Computed values

compound	symmetry	case	method	remark	result	experiment
monoclinic CsSnF2Br	Cm, #8	-0.75% [010] uniaxial strain	DD-PBE0	-	computed minimum direct band gap 5.087 eV	-
rhombohedral CdZn4S2Se3	R3m, #160	-	LDA	-	computed minimum direct band gap 1.200 eV	-
monoclinic ordered Hf0.25Ti0.75O2	Pm, #6	-	HSE06	-	computed minimum direct band gap 4.845 eV	-
rhombohedral SiSb2Se4	R-3m, #166	-	HSE06	-	computed minimum direct band gap 0.351 eV	-
orthorhombic Mg2Cd2HgTe5	Imm2, #44	under biaxial strain of -0.8% in the (100) plane	ωB97X	doubtful: the k-mesh, or the interpolation on it, may be too coarse	computed minimum direct band gap 6.150 eV	-
Cd3ZnS2Te2	P3m1	at 1.5 GPa	HSE06	-	computed minimum direct band gap 0.989 eV	-
monoclinic C5H4O3	P21/c, #14	at p = 4 GPa	HSE06+D3	-	computed minimum direct band gap 4.439 eV; hole effective mass mh* harmonically averaged over directions 3.627 m0	-
monoclinic Cu2In2S3Te	C2, #5	+2.4% shear, axes [100] and [010]	M05-2X	-	computed minimum direct band gap 3.570 eV	-
tetragonal AgAlSnS4	I-4, #82	-	optB86b-vdW	-	computed minimum direct band gap 1.599 eV	-
tetragonal ordered Ba0.75Ca0.25Se	P4/mmm, #123	-	r2SCAN	-	computed minimum direct band gap 2.305 eV	-
CaPbCl4	P4/mmm	-	HSE06	-	computed minimum direct band gap 5.061 eV	-
tetragonal YbNbO4	I41/amd, #141	-	DD-r²SCANH	4f levels left out	computed minimum direct band gap 6.764 eV	YbNbO4 (monoclinic fergusonite, C2/c): band gap 4.9 eV (powder, UV-vis diffuse reflectance)